DFT results

PBEsol gives GeC in R$\bar{3}$m, rhombohedral (+2.4% biaxial strain parallel to (0001)) a strain normal to the (0001) plane of -0.394 %. evGW0 from PBE gives RbCaIrH$_6$ in P6$_3$mc, hexagonal a least direct gap by evGW0 of 6.12 eV. MACE-MPA-0 (machine-learned potential) gives β-Ta$_2$N a bulk modulus of 311 GPa. In experiments on Ta2N (phase not stated), the bulk modulus is 360 GPa. PBEsol+DMFT at 600 K with a fixed double counting, paramagnetic predicts that NiAs-type TiSb (double counting: fixed, kelvin: 600) has a paramagnet's gap by DMFT of 0.0 eV, a mass enhancement by DMFT of 1.3, an electronic heat capacity coefficient γ by DMFT, per formula unit of 6.6 mJ/(mol K²), a paramagnet's largest lasting local moment along one axis by DMFT of 0.3 μB and a largest instantaneous local moment along one axis by DMFT of 1.66 μB. VASP (PBE, rigid bands) gives H|Ge1Si1|F at +1.8% strain with 5×10¹² electrons per cm² a Stark shift of the gap of 9 meV. r2SCAN+rVV10 predicts that Tl$_2$I$_3$Br in C2/m, monoclinic has a net magnetic moment of 0.0 μB/atom. r²SCAN gives Na$_3$LaAl$_2$P$_4$ in P2/c, monoclinic a density of 2.86 g/cm³, an energy above competing phases of 49 meV/atom and a cohesive energy of 3.65 eV/atom. PBEsol gives CaO (+1.2% biaxial strain parallel to (001)) a lowest optical phonon at the zone centre (negative if imaginary) of 246.5 cm⁻¹. r2SCAN+rVV10, averaged at 300 K predicts that Li$_3$PbSb$_3$Te$_7$ in R3, rhombohedral has a mean hole mass of 0.37 mₑ. PBEsol gives NaAlSi in P4/nmm, tetragonal a volume of 21 Å³/atom. In the lab, it shows a volume of 21.03 Å³/atom (diffraction). r2SCAN+U gives NiCrVO$_7$ in P1, triclinic a density of 3.59 g/cm³ and an energy above competing phases of 123 meV/atom. PET-OMAD-S (machine-learned potential) predicts that Al2In2AsSb3 in Amm2 has a shear modulus (Hill average) of 23.91 GPa, a Young's modulus (Hill average) of 61.89 GPa, a highest zone-centre vibration of the computed cell of 314.6 cm⁻¹, an energy of mixing from Al4AsSb3 and In4AsSb3 in the Amm2 structure of 7.028 meV/atom, a Poisson's ratio (Hill average) of 0.294 and a Vickers hardness (empirical estimate) of 3.610 GPa. r²SCAN gives Cs2BaXeO6 in Fm-3m a bulk modulus of 67 GPa. SevenNet-0 (machine-learned potential) gives Fe$_2$Co$_3$Mn$_3$ in R$\bar{3}$m, rhombohedral an elastic constant C11 of 184.1 GPa, an elastic constant C12 of 25.95 GPa, an elastic constant C13 of -11.75 GPa, an elastic constant C33 of 208.5 GPa and an elastic constant C44 of 30.30 GPa. PBEsol, from the optical spectrum gives Li$_2$In$_3$ in P4/mmm, tetragonal (wavelength: 532, thickness: 10) a plasma energy of the free electrons of 6.62 eV. PET-OMAD-S (machine-learned potential) predicts that YPtSb in F-43m (at 1.5 GPa) has a volume of 23 Å³/atom. In the lab, YPtSb (F-43m) at ambient pressure shows a volume of 23.05 Å³/atom (diffraction).